Calculated properties

LDA run on GeSi₃ [P3̄m1] finished: calculated energy band gap = 0.3 eV
r2SCAN+U+rVV10 run on KYVCl₆ [P3̄1c] finished: calculated energy band gap = 3.3 eV
HSE12+SOC run on InCuSb [F4̄3m], with the lattice vectors of AgCuSb finished: calculated energy band gap = 0.0 eV
LDA run on Al₂SSe₂ [Imm2] finished: calculated energy band gap = 2.1 eV
HSE06 run on MgCd₂F₆ [P3̄1m] finished: calculated energy band gap = 5.8 eV
r²SCAN run on YPtIn₆ [P4/mmm] finished: calculated energy band gap = 0.0 eV
r2SCAN+U run on Mn3FeCr2(PO4)6 [P1] finished: calculated energy band gap = 1.2 eV
WC run on FeCo2Ga [Fm-3m], at 3 GPa finished: calculated energy band gap = 0.0 eV; vs measured: FeCo2Ga (Fm-3m) at ambient pressure: band gap = 0 eV (metallic, no gap)
HSE06 run on MgScGaCl₆ [P3̄1c] finished: calculated energy band gap = 3.8 eV
HSE06 run on KBa₂TcO₆ [P2₁/c] finished: calculated energy band gap = 2.6 eV
HSE06 run on RbBa₄Sb₃O [I4/mcm] finished: calculated energy band gap = 1.6 eV
r²SCAN run on Y3IrAl3Ge2 [P-62m] finished: calculated energy band gap = 0.0 eV
HSEsol run on MgCd3Te3S [Cm] finished: calculated energy band gap = 1.9 eV
r²SCAN run on Ti₃PO₂ [P3̄m1] finished: calculated energy band gap = 0.0 eV
r²SCAN run on Nd₂Pd₃Ge₅ [Ibam] (remark: 4f levels left out) finished: calculated energy band gap = 0.0 eV
r²SCAN run on BaZnGa [P-6m2] finished: calculated energy band gap = 0.0 eV